DFT results

formula; symmetry; functional; remark; result; experiment
MnCoNi₂Al₂; P4/mmm; r2SCAN; -; "maximum local moment m_max 3.73 μ_B; volume magnetization μ_0M 0.92 T; spin polarization ratio at the Fermi energy (absolute value) 10 %; magnetic energy difference ΔE = E_other − E_FM (lowest-energy other order) 16 meV per magnetic atom"; -
ScZrNi₆; P6̄m2; r2SCAN; the magnetic order is undecided; "maximum local moment m_max 0.12 μ_B; volume magnetization μ_0M 0.06 T; spin polarization ratio at the Fermi energy (absolute value) 74 %; magnetic energy difference ΔE = E_other − E_FM (lowest-energy other order) 3 meV per magnetic atom"; -
Cu2TaNiS4; P-42m; r2SCAN+rVV10; the magnetic order is undecided; "maximum local moment m_max 0.81 μ_B; volume magnetization μ_0M 0.07 T; spin polarization ratio at the Fermi energy (absolute value) 100 %; magnetic energy difference ΔE = E_other − E_FM (lowest-energy other order) 1 meV per magnetic atom"; -
SrCaFeO₃Cl; P4/nmm; r2SCAN; -; "maximum local moment m_max 3.59 μ_B; volume magnetization μ_0M 0.00 T; magnetic energy difference ΔE = E_other − E_FM (lowest-energy other order) -259.4 meV per magnetic atom"; -
YMn₄P₂; P4₂/mnm; r2SCAN; -; "maximum local moment m_max 3.00 μ_B; volume magnetization μ_0M 0.00 T; spin polarization ratio at the Fermi energy (absolute value) 0.00 %; magnetic energy difference ΔE = E_other − E_FM (lowest-energy other order) -181 meV per magnetic atom"; -
CrWF₇; C2/c; r2SCAN+U+rVV10; -; "maximum local moment m_max 2.39 μ_B; volume magnetization μ_0M 0.00 T; magnetic energy difference ΔE = E_other − E_FM (lowest-energy other order) -5 meV per magnetic atom"; -
TbScGe; I4/mmm; r2SCAN; 4f moments left out; "maximum local moment m_max 0.26 μ_B; volume magnetization μ_0M 0.15 T; spin polarization ratio at the Fermi energy (absolute value) 48 %; magnetic energy difference ΔE = E_other − E_FM (lowest-energy other order) 13 meV per magnetic atom"; -
U3Cu3Sn4; I-43d; r2SCAN; -; "maximum local moment m_max 2.39 μ_B; volume magnetization μ_0M 0.00 T; spin polarization ratio at the Fermi energy (absolute value) 0.00 %; magnetic energy difference ΔE = E_other − E_FM (lowest-energy other order) -45 meV per magnetic atom"; -
CuHf₃V₈O₂₄; P1̄; HSE06; the magnetic order is undecided; "maximum local moment m_max 0.75 μ_B; volume magnetization μ_0M 0.12 T; magnetic energy difference ΔE = E_other − E_FM (lowest-energy other order) -9 meV per magnetic atom"; -
Ni₃Sb; I4/mmm; r2SCAN; -; "maximum local moment m_max 0.18 μ_B; volume magnetization μ_0M 0.00 T; spin polarization ratio at the Fermi energy (absolute value) 6 %"; -
BaNpO₄; Pbcm; HSE06; -; "maximum local moment m_max 0.88 μ_B; volume magnetization μ_0M 0.00 T; magnetic energy difference ΔE = E_other − E_FM (lowest-energy other order) -3 meV per magnetic atom"; -
Fe₃GaO₄F₄; Pm; r2SCAN+U; -; "maximum local moment m_max 3.93 μ_B; volume magnetization μ_0M 0.45 T; magnetic energy difference ΔE = E_other − E_FM (lowest-energy other order) -147 meV per magnetic atom"; -
NbFeNiAs; R3m; r2SCAN+rVV10; -; "maximum local moment m_max 1.87 μ_B; volume magnetization μ_0M 0.00 T; spin polarization ratio at the Fermi energy (absolute value) 0.00 %; magnetic energy difference ΔE = E_other − E_FM (lowest-energy other order) -36 meV per magnetic atom"; -
Cr₂TiO₅; C2/c; r2SCAN+U; -; "maximum local moment m_max 2.36 μ_B; volume magnetization μ_0M 0.00 T; magnetic energy difference ΔE = E_other − E_FM (lowest-energy other order) -23 meV per magnetic atom"; -
NdCoIn₂; Pmma; r2SCAN; "4f moments left out; the magnetic order is undecided"; "maximum local moment m_max 1.98 μ_B; volume magnetization μ_0M 0.24 T; spin polarization ratio at the Fermi energy (absolute value) 9 %; magnetic energy difference ΔE = E_other − E_FM (lowest-energy other order) 0.0 meV per magnetic atom"; -
Co3GaGe2; P6/mmm; r2SCAN; -; "maximum local moment m_max 0.92 μ_B; volume magnetization μ_0M 0.00 T; spin polarization ratio at the Fermi energy (absolute value) 0.00 %; magnetic energy difference ΔE = E_other − E_FM (lowest-energy other order) -18 meV per magnetic atom"; -
Tm₂Mn₂O₇; Fd3̄m; r2SCAN; 4f moments left out; "maximum local moment m_max 2.57 μ_B; volume magnetization μ_0M 0.59 T; magnetic energy difference ΔE = E_other − E_FM (lowest-energy other order) 1 meV per magnetic atom"; saturation moment per atom = 0.8636 μB (powder, 5 K, magnetization versus field)
AgV4S8; Cm; r2SCAN; -; "maximum local moment m_max 1.41 μ_B; volume magnetization μ_0M 0.23 T; spin polarization ratio at the Fermi energy (absolute value) 100 %"; -
KBaFeO₃; Cmce; r2SCAN+U; -; "maximum local moment m_max 3.65 μ_B; volume magnetization μ_0M 0.00 T; magnetic energy difference ΔE = E_other − E_FM (lowest-energy other order) -157 meV per magnetic atom"; -
Y₅Pt₂Bi; Amm2; r2SCAN; the magnetic order is undecided; "maximum local moment m_max 0.10 μ_B; volume magnetization μ_0M 0.02 T; spin polarization ratio at the Fermi energy (absolute value) 16 %"; -
CaMn₃O₄; Pmn2₁; HSE06; -; "maximum local moment m_max 4.01 μ_B; volume magnetization μ_0M 0.00 T; magnetic energy difference ΔE = E_other − E_FM (lowest-energy other order) -113 meV per magnetic atom"; -
UNi₂Zn₃; Imm2; r2SCAN; -; "maximum local moment m_max 2.18 μ_B; volume magnetization μ_0M 0.00 T; spin polarization ratio at the Fermi energy (absolute value) 0.00 %; magnetic energy difference ΔE = E_other − E_FM (lowest-energy other order) -40 meV per magnetic atom"; -
U₄Co₃Ni; P4̄m2; r2SCAN; -; "maximum local moment m_max 1.25 μ_B; volume magnetization μ_0M 0.48 T; spin polarization ratio at the Fermi energy (absolute value) 83 %"; -
Pd8S; R-3m; r2SCAN; the magnetic order is undecided; "maximum local moment m_max 0.29 μ_B; volume magnetization μ_0M 0.10 T; spin polarization ratio at the Fermi energy (absolute value) 17 %; magnetic energy difference ΔE = E_other − E_FM (lowest-energy other order) 2 meV per magnetic atom"; -
NbCoAs; Pnma; r2SCAN; -; "maximum local moment m_max 0.84 μ_B; volume magnetization μ_0M 0.23 T; spin polarization ratio at the Fermi energy (absolute value) 6 %; magnetic energy difference ΔE = E_other − E_FM (lowest-energy other order) 23 meV per magnetic atom"; -
Ta₅Se₈; Pmma; r2SCAN+rVV10; the magnetic order is undecided; "maximum local moment m_max 0.79 μ_B; volume magnetization μ_0M 0.00 T; spin polarization ratio at the Fermi energy (absolute value) 0.00 %; magnetic energy difference ΔE = E_other − E_FM (lowest-energy other order) -3 meV per magnetic atom"; -
Al₂IrO₅; Cmcm; r2SCAN; -; "maximum local moment m_max 0.18 μ_B; volume magnetization μ_0M 0.00 T; magnetic energy difference ΔE = E_other − E_FM (lowest-energy other order) -12 meV per magnetic atom"; -
V₂O₄F; C2/m; r2SCAN+U+rVV10; -; "maximum local moment m_max 0.45 μ_B; volume magnetization μ_0M 0.00 T; magnetic energy difference ΔE = E_other − E_FM (lowest-energy other order) -72 meV per magnetic atom"; -
Mn₂Ni₈Ga₃Al₂Si; R3̄m; r2SCAN; the magnetic order is undecided; "maximum local moment m_max 3.59 μ_B; volume magnetization μ_0M 0.55 T; spin polarization ratio at the Fermi energy (absolute value) 13 %; magnetic energy difference ΔE = E_other − E_FM (lowest-energy other order) 3.8 meV per magnetic atom"; -
TiMnP; P6̄2m; r2SCAN; -; "maximum local moment m_max 2.25 μ_B; volume magnetization μ_0M 0.00 T; spin polarization ratio at the Fermi energy (absolute value) 0.00 %; magnetic energy difference ΔE = E_other − E_FM (lowest-energy other order) -102 meV per magnetic atom"; -
FeZrF₇; P2₁/c; r2SCAN+U+rVV10; -; "maximum local moment m_max 4.09 μ_B; volume magnetization μ_0M 0.00 T; magnetic energy difference ΔE = E_other − E_FM (lowest-energy other order) -2 meV per magnetic atom"; -
FeNi₄GeTe₂; R3m; r2SCAN; the magnetic order is undecided; "maximum local moment m_max 2.58 μ_B; volume magnetization μ_0M 0.00 T; spin polarization ratio at the Fermi energy (absolute value) 0.00 %; magnetic energy difference ΔE = E_other − E_FM (lowest-energy other order) -2.6 meV per magnetic atom"; -